First-principles data

crystal, symmetry, case, theory, V/N [Å³/atom], experiment
rutile SnO2, P42/mnm, -1.5% biaxial strain in the (001) plane, PBEsol, 12.0, unstrained SnO2 (P42/mnm): volume 11.91 Å³/atom (diffraction)
cubic AlN, "F-43m, No. 216", -, RPBE, 10.8, AlN (P63mc): volume 10.43 Å³/atom (diffraction)
PrMn7O12, Im-3, -, r2SCAN+U, 10.4, -
tetragonal KSnF5, "P4/mmm, No. 123", -, r2SCAN+rVV10, 17.8, -
Co4Te3Se, Pmm2, -, r2SCAN+rVV10, 17.6, -
cubic Ti3BPb, "Pm-3m, No. 221", -, LDA, 15.5, -
orthorhombic Pb(SCN)Cl, "Pnma, No. 62", -, r2SCAN+rVV10, 20.4, "volume 20.74 Å³/atom (293 K, diffraction)"
WRu2Al, Fm-3m, -, PBE, 14.5, -
tetragonal SrRuO4, "I4_1/a, No. 88", -, PBE, 15.1, -
monoclinic ordered Al0.125In0.875P0.375As0.25Sb0.375, "Pm, No. 6", -, PET-OMAD-S (machine-learned potential), 28.6, -
hexagonal Ba2Cu2I, "P-6m2, No. 187", -, r2SCAN, 32.8, -
trigonal NaAgMnTe2, "P3m1, No. 156", -, r2SCAN, 27.6, -
orthorhombic Ni3AgZn4, "Cmmm, No. 65", -, PBE, 13.1, -
D022 TaAl3, -, -, EAM (force field), 16.8, "volume 15.75 Å³/atom (293 K, diffraction)"
orthorhombic TlFeSe2, "F222, No. 22", -, r2SCAN, 26.6, TlFeSe2 (C2/m): volume 25.75 Å³/atom (diffraction)
trigonal Ga2AlN3, "P3m1, No. 156", -, MACE-MPA-0+D3(BJ) (machine-learned potential), 11.1, -
orthorhombic FeTa2MoO8, "Imm2, No. 44", -, r2SCAN+U, 11.6, -
tetragonal HfPd2Si2, "I4/mmm, No. 139", -, PBEsol, 15.4, -
tetragonal LuCoC, "P4_2/mmc, No. 131", -, r2SCAN+rVV10, 14.1, -
monoclinic NaFeSe2, "C2/c, No. 15", -, r2SCAN+rVV10, 23.8, -
monoclinic Na3Sc2(PO4)3, "Cc, No. 9", -, HSE06, 12.8, volume 13.03 Å³/atom (diffraction)
HfSnSe2S, Pnma, -, HSE06+D3, 24.1, -
tetragonal ordered Cd0.5Zn0.5S, "P-4m2, No. 115", "biaxial ε∥ = +1.2%, (001) plane", PBE+D3(BJ), 22.7, -
La2CoHfO6, P4/mmm, -, PBEsol, 12.4, -